First-principles data

1. BeCN<sub>2</sub> (space group P6<sub>3</sub>cm, No. 185): r2SCAN+rVV10 mean atomic volume 8.1 Å3/atom
2. greenockite (CdS), uniaxially strained by -1% along [11-20]: DFT-r2SCAN mean atomic volume 25.4 Å3/atom [measured: unstrained CdS (P63mc): volume 25.12 Å³/atom (diffraction)]